Calculated properties

According to r2SCAN, cubic PtRh5Se8 (F-43m) has an energy above hull of 47 meV/atom, a cohesive energy of 4.24 eV/atom, a states at Fermi level of 0.64 per eV per atom, an unenhanced Sommerfeld coefficient of 21.3 mJ/(mol K²), a density of 8.06 g/cm³ and a formation energy with spin-orbit coupling of -0.437 eV/atom.
At the PBEsol+DMFT at 600 K with a fixed double counting, paramagnetic level, tetragonal YFe2Ge2 (I4/mmm) (double counting: fixed, bands: pbesol, kelvin: 600) shows a paramagnet's gap by DMFT of 0.0 eV, a mass enhancement by DMFT of 1.87, an electronic heat capacity coefficient γ by DMFT, per formula unit of 24.5 mJ/(mol K²), a paramagnet's largest lasting local moment along one axis by DMFT of 0.78 μB and a largest instantaneous local moment along one axis by DMFT of 1.89 μB. In experiments on YFe2Ge2 (I4/mmm), the band gap is 0 eV (a metal, no gap) and the Sommerfeld coefficient is 100 mJ/(mol K²) (roughly).
At the r2SCAN level, orthorhombic Rb3Pd2O4 (Cmcm) shows an energy above hull of 0.0 meV/atom, a cohesive energy of 3.55 eV/atom, a states at Fermi level of 0.39 per eV per atom, an unenhanced Sommerfeld coefficient of 8.37 mJ/(mol K²) and a density of 5.06 g/cm³.
According to r2SCAN, tetragonal HfZr4N5 (I4/m) has an energy above hull of 30 meV/atom, a cohesive energy of 7.24 eV/atom, a states at Fermi level of 0.32 per eV per atom, an unenhanced Sommerfeld coefficient of 7.5 mJ/(mol K²), a density of 8.51 g/cm³ and a formation energy with spin-orbit coupling of -1.928 eV/atom.
At the r2SCAN+rVV10 level, orthorhombic Si2Te (Cmcm) shows an energy above hull of 41 meV/atom, a cohesive energy of 4.05 eV/atom, a states at Fermi level of 0.08 per eV per atom, an unenhanced Sommerfeld coefficient of 0.54 mJ/(mol K²), a density of 3.93 g/cm³ and a formation energy with spin-orbit coupling of 0.003 eV/atom.
According to r2SCAN+rVV10, SrSn2Cl6·5H2O (C2/c) has a vibrational entropy (50 K) of 74 J/(mol K), a vibrational entropy (100 K) of 204 J/(mol K), a vibrational entropy (200 K) of 415 J/(mol K), a vibrational entropy (298 K) of 569 J/(mol K), a vibrational entropy (600 K) of 876 J/(mol K) and a vibrational entropy (1000 K) of 1126 J/(mol K).
At the PBEsol+DMFT level, the (11-20) facet of rhombohedral InNiO3 (R3c) (7.8 Å film) shows an electronic heat capacity coefficient γ of 19.700 mJ/(mol K²).
At the PBEsol+DMFT level, Cr3PtN (Pm-3m) (remark: not the ground state) shows an electronic heat capacity coefficient γ of 35.800 mJ/(mol K²).
According to PBEsol+DMFT, tetragonal Y2FeZnC (P4/mmm) has an electronic heat capacity coefficient γ of 6.725 mJ/(mol K²).
According to r2SCAN, Hf6SiBi2 (P-62m) has an energy above hull of 0.0 meV/atom, a cohesive energy of 5.67 eV/atom, a states at Fermi level of 0.49 per eV per atom, an unenhanced Sommerfeld coefficient of 10.35 mJ/(mol K²), a density of 12.94 g/cm³ and a formation energy with spin-orbit coupling of -0.390 eV/atom.
At the r2SCAN level, orthorhombic Ca3Cu2Ge3 (Cmcm) shows an energy above hull of 21 meV/atom, a cohesive energy of 3.77 eV/atom, a states at Fermi level of 0.37 per eV per atom, an unenhanced Sommerfeld coefficient of 6.88 mJ/(mol K²) and a density of 4.74 g/cm³.
According to r2SCAN, triclinic ZnGa3Al2 (P-1) has an energy above hull of 113 meV/atom, a cohesive energy of 2.75 eV/atom, a states at Fermi level of 0.34 per eV per atom, an unenhanced Sommerfeld coefficient of 4.86 mJ/(mol K²) and a density of 5.41 g/cm³.
At the r2SCAN level, double perovskite Ba2CaTeO6 shows a vibrational entropy (50 K) of 23 J/(mol K), a vibrational entropy (100 K) of 75 J/(mol K), a vibrational entropy (200 K) of 168 J/(mol K), a vibrational entropy (298 K) of 242 J/(mol K), a vibrational entropy (600 K) of 396 J/(mol K) and a vibrational entropy (1000 K) of 518 J/(mol K).
According to r2SCAN, tetragonal Sr2CuCrO3S (P4/nmm) has an isochoric heat capacity (50 K) of 39.2 J/(mol K), an isochoric heat capacity (100 K) of 92.8 J/(mol K), an isochoric heat capacity (200 K) of 147.2 J/(mol K), an isochoric heat capacity (298 K) of 170.4 J/(mol K), an isochoric heat capacity (600 K) of 191.2 J/(mol K) and an isochoric heat capacity (1000 K) of 196.0 J/(mol K).
At the PBEsol+DMFT level, orthorhombic Co4CuRuAl2 (Cmmm) shows an electronic heat capacity coefficient γ of 68.840 mJ/(mol K²).
At the PBEsol+DMFT level, VS2 (R-3m) (remark: not the ground state) shows an electronic heat capacity coefficient γ of 9.642 mJ/(mol K²).